DFT results

We ran r²SCAN on ErMgAg (space group P-62m) and found that its states at the Fermi level is 0.76 per eV per atom.

We ran r2SCAN+U+rVV10 on K4Mn3Cl10 (space group I4/mmm) and found that its distance to the next valence band of its spin is 0.00 eV.

When the (110) face of copper magnesium aluminum selenide (CuMg2AlSe4) (space group I-42m) (terminated by Mg2Se2 over CuAlSe2, from the bulk band edges) is calculated with r²SCAN, the surface electron affinity is 3.5 eV.

We ran r2SCANh on Hf3Se3S2Te (space group P1) and found that its calculated band gap is 1.2 eV.

We ran r2SCAN+D3(BJ) on magnesium chloride (MgCl2) (space group P6_3mc) and found that its volume is 22 Å³/atom. In the lab, MgCl2 (P-3m1) shows a volume of 22.68 Å³/atom (diffraction).

We ran r²SCAN on scandium gold silicide (ScAuSi) (space group P6_3/mmc) and found that its density is 8.18 g/cm³, its cohesive energy is 4.78 eV/atom and its states at Fermi level is 0.376 per eV per atom.

We ran r²SCAN on the (001) face of LaIrPtAl2 intermetallic (space group P4/nmm) (terminated by half a plane of La over Al and, on the other side, terminated by half a plane of La over Pt) and found that its mean surface energy is 1.57 J/m² and its mean tensile surface stress averaged over directions is 1.3 N/m.

We ran r2SCAN+U on AgNi(SO4)F (space group P-1) and found that its elastic constant (C11) is 106 GPa, its elastic constant (C12) is 66.1 GPa, its elastic constant (C13) is 49.0 GPa, its elastic constant (C22) is 143 GPa, its elastic constant (C23) is 53.7 GPa and its elastic constant (C33) is 112 GPa.